* BaAs3 (C2/m): r2SCAN+rVV10 plasma frequency 0.87 eV, rms Fermi velocity 3.55 ×10⁵ m/s, resistivity times mean free path 244 ×10⁻¹⁶ Ω m², lowest plasma frequency 0.44 eV, highest plasma frequency 1.22 eV, resistivity times mean free path along best axis 132 ×10⁻¹⁶ Ω m²
* C12H10CoKN10 (C2/c, no. 15): r2SCAN+rVV10 field gradient Vzz (K) 1.30 ×10²¹ V/m², field gradient's asymmetry (K) 0.34, quadrupole coupling size (K) 1.90 MHz, highest NQR line (K) 0.969 MHz, field gradient Vzz (Co) -0.39 ×10²¹ V/m², field gradient's asymmetry (Co) 0.79
* Ca3Fe3SbSi2O14 (P321): r2SCAN+U (remark: has imaginary modes; without LO-TO splitting) highest zone-center phonon 983 cm⁻¹
* MnSi2P4 (Cm, no. 8): r²SCAN magnetic moment 0.1 μB per atom
* IrPdB (Fdd2, no. 43), isolated Mo solute atom: r²SCAN (remark: it replaces Pd) heat of solution at saturation 0.96 eV, change of volume 0.8 Å³ per solute atom, solute moment 0.8 μB
* orthorhombic beta-LiAlO2: HSE density 2.718 g/cm³, mean distance to the nearest neighbour 1.813 Å, lattice constant a 5.261 Å, lattice constant b 6.263 Å, lattice constant c 4.889 Å, mean distance from the Li site to its 4 nearest neighbours 1.992 Å; vs experimental value: density 2.685 g/cm³ (β, orthorhombic), a = 5.28, b = 6.3, c = 4.9 Å (on the paper's own axes)
* CdBr2/HfNI vdW heterojunction: r2SCAN+rVV10 with HSE06 band edges (remark: this method failed a lab check: barrier for holes) hole barrier from the lower sheet into the upper 2.71 eV
* Al3PAsSb (Cm, no. 8): SevenNet-0 (machine-learned potential) lowest optical phonon at the zone centre (negative if imaginary) 50.29 cm⁻¹
* CaAg3 (P63/mmc, no. 194): r²SCAN electrons per atom (filled shells, Ag 4d) 9.9, band centre from the Fermi level (filled shells, Ag 4d) -4.89 eV
* CaAlSn5 (R-3m, no. 166): r²SCAN formation energy -0.2 eV per atom
* MgWIr2 (Fm-3m, no. 225): r²SCAN bulk modulus 244 GPa
* La12AlSi5 (Immm, no. 71): r²SCAN elastic constant (C44) 26.6 GPa, elastic constant (C55) 22.6 GPa, elastic constant (C66) 20.5 GPa